DFT results

At the r²SCAN+rVV10 level, the orthorhombic InGaN2(100) [wurtzite (11-20)]/rhombohedral Ba3Nb2O8(0001) interface shows a work of separation of 0.780 J/m², a shortest distance across of 2.24 Å and an interface dipole of 2.74 eV.

According to r2SCAN, SrGaGe in P6_3/mmc has an electron phonon coupling lambda of 0.74, a three lowest branches share of lambda of 30 %, a superconducting temperature of 3.5 K, a superconducting temperature anisotropic of 3.7 K, a superconducting temperature by McMillan's formula of 3.7 K and a superconducting temperature by Allen and Dynes formula of 3.9 K. Experimentally, SrGaGe (alloy, P6/mmm) has an electron–phonon coupling constant of 0.53 (by McMillan's formula, McMillan formula from Tc and Debye temperature).

According to r²SCAN shifted to the HSE06 gap, X1-LSO has a refractive index at 589 nm (at 36° from a) of 1.85, a refractive index at 589 nm (along b) of 1.87 and a refractive index at 589 nm (at 47° from c) of 1.87. Measurements on Lu2SiO5 (C2/c) find a refractive index of 1.82 (mean index).

At the r²SCAN+rVV10 level, C24H26N2O2Si2 in P-1 shows an electrons per atom (filled shells, C 2p) of 2.9, a band centre from the valence band top (filled shells, C 2p) of -4.29 eV, an electrons per atom (filled shells, O 2p) of 4.1 and a band centre from the valence band top (filled shells, O 2p) of -5.88 eV.